## HfNbS4 (P2/m)
DFT-LDA results
mean density of states in a window of roughly ±0.2 eV centred on EF: 0.413 states/eV per atom

## cubic NiCo4S8 (F-43m)
r2SCAN meta-GGA results
Ni 3d contribution to N(EF) in states per eV per Ni atom: 0.96
Co 3d contribution to N(EF) in states per eV per Co atom: 0.43
S 3p contribution to N(EF) in states per eV per S atom: 0.34

## tetragonal Mg2AgGaTe4 (I-42m)
DFT (PBEsol) results
remark: doubtful
mean electronic dielectric constant ε∞: 8.016
long-wavelength index of refraction (isotropic average): 2.831

## tetragonal Ga4GeSb2Se (I-42m)
r2SCAN+rVV10 results
net magnetization: 0.0 μB per atom

## monoclinic Sn2HgZnS4 (Cm)
DFT-LDA results
remark: doubtful: it includes the strain energy of another functional's geometry
ΔEf: -0.5 eV atom⁻¹

## Rb4Li4Cu2Ga2Se5S3 (C2)
r2SCAN meta-GGA results
net magnetization: 0.0 μB per atom

## C3H10Cl2N2 (P21/c)
r2SCAN+rVV10 results
energy offset between the first and second valence bands: 0.00 eV

## Ca2Al2Sn2O9 (Pbcn)
r2SCAN meta-GGA results
theoretical smallest valence-to-conduction band separation at the same k-point: 3.78 eV
bandgap calculated with spin–orbit coupling (SOC): 3.78 eV

## Na2W2O7 (Cmc21)
r2SCAN meta-GGA results
linear pressure coefficient of Eg: -9.3 meV/GPa
theoretical dE_g/d ln V: 0.69 eV
theoretical volume deformation potential of the minimum direct band gap: 0.05 eV
hydrostatic bulk modulus: 74.5 GPa

## hexagonal Zr5Ge3O (P63/mcm)
r2SCAN meta-GGA results
plasma frequency ωp: 2.99 eV
vF,rms: 3.52 ×10⁵ m/s
ρλ: 22.5 ×10⁻¹⁶ Ω m²
minimum plasma energy ħω_p: 2.38 eV
max. plasma freq.: 3.94 eV
electrical resistivity times electron mean free path (ρ·λ) for transport along the best axis: 14.5 ×10⁻¹⁶ Ω m²

## monoclinic Cu3Pd3In2SnSb (Pm), biaxial ε∥ = +1.5%, (001) plane
DFT (PBEsol) results
remark: doubtful
elastic strain energy: 4.289 meV/atom

## Zn2GeO4 (I-42d)
DFT (PBEsol) results
ΔEf: -1.6 eV atom⁻¹

## monoclinic Sm2SCl4 (C2/c), (3 1 1) surface, terminated by half a layer of Cl, with half a layer of Cl and SCl beneath, from the bulk band edges
HSE06 hybrid DFT results
remark: 4f levels left out
surface ionization potential: 7.7 eV

## hexagonal Rb6HgS4 (P63mc)
r2SCAN+rVV10 and r2SCAN results
ν of the strongest IR band: 156 cm⁻¹
infrared intensity IIR of the strongest IR-active phonon: 692 km/mol
sum of infrared (IR) band intensities: 1997 km/mol
largest ωLO among the polar modes: 249 cm⁻¹

## rhombohedral NH4NaLi2Lu3Be2F17 (R3)
HSE06 hybrid DFT results
theoretical smallest valence-to-conduction band separation at the same k-point: 9.07 eV

## Tb2Si2O7 (P-1), (001) surface, ending in O over 2 O, from the bulk band edges
r2SCAN meta-GGA results
remark: 4f levels left out
surface ionization potential: 6.6 eV

## SrCa2LaSe4 (P2/m)
r2SCAN+rVV10 results
optical reflectivity R at 450 nm: 15 %
optical reflectivity R at 550 nm: 11 %
optical reflectivity R at 633 nm: 7 %
optical reflectivity R at 650 nm: 7 %

## TlEuCl3 (Cmcm)
HSE06 hybrid DFT results
theoretical smallest valence-to-conduction band separation at the same k-point: 2.46 eV

## trigonal Hf2PdNi3Al2 (P3m1), under uniaxial strain of -1.5% in the [11-20] direction
r2SCAN meta-GGA results
average lateral strain: 0.507 %

## triclinic Na2TlVBr6 (P1)
r2SCAN+U+rVV10 results
electron effective mass at 6° from [101]: 2.8 m₀
electron effective mass at 25° from [10−1]: 7.2 m₀
me* at 26° from the (010) plane normal: 12 m₀

## monoclinic CePO4
PBE0 results
unit-cell edge length a: 6.464 Å
b: 7.049 Å
c-axis lattice parameter: 8.202 Å
∠(a, c): 125.94 deg
observed: b = 7.016 Å (diffraction, on the paper's own axes)

## tetragonal Ta3Nb3Ru2 (I4mm)
DFT-LDA results
volume: 16 A^3/atom

## MnAlCrO4 (Imma), (001) surface, ending in half a plane of Mn over 2 O and 2 Al, from the bulk band edges
r2SCAN+U results
surface ionization potential: 5.3 eV

## tetragonal Cs2TlFeO4 (I-4)
r2SCAN+U results
max. atomic-sphere spin moment ms: 3.73 Bohr magnetons

## cubic Mg3InN (Pm-3m)
r2SCAN meta-GGA results
optical reflectivity R at 450 nm: 39 %
optical reflectivity R at 550 nm: 57 %
optical reflectivity R at 633 nm: 71 %
optical reflectivity R at 650 nm: 71 %

## BaIrPbO6 (P312)
r2SCAN meta-GGA results
volume: 17 A^3/atom

## Sc3Co2In (P4/mmm)
r2SCAN with spin–orbit coupling results
cobalt orbital moment m_orb for S ∥ c: 0.043 Bohr magnetons
m_orb(Co) for M ∥ a: 0.048 Bohr magnetons

## Pm-3m NdHg(110) on P-1 In4Sn3O12(001), fit 2
r2SCAN+rVV10 with HSE06 band edges results
remark: this method failed a lab check: a barrier's change between two metals on one substrate; 4f levels left out
Schottky barrier Φn: -0.824 eV
Schottky barrier Φp: 3.60 eV

## rhombohedral Tl2BaO2 (R-3m), (0001) surface
r2SCAN+rVV10 results
surface ionization potential: 5.1 eV

## CsCl-type CoSi, under uniaxial strain of +1% in the [001] direction
DFT (PBEsol) results
volume: 10 A^3/atom

## tetragonal Hf4NbC4 (I4/m)
r2SCAN meta-GGA results
mean Bader charge on hafnium atoms: 1.85 e
mean Bader charge on niobium atoms: 1.10 e
mean Bader charge on carbon atoms: -2.12 e

## monoclinic Na3Pr2NdSe6 (C2/m)
r2SCAN+rVV10 shifted to the HSE06 gap results
long-wavelength refractive index: 2.40
ion-clamped dielectric constant: 5.75
refractive index at a wavelength of 589 nm: 2.58
long-wavelength birefringence: 0.136
optical birefringence at 589 nm: 0.183
threshold energy for direct absorption of 1 per micrometer: 3.23 eV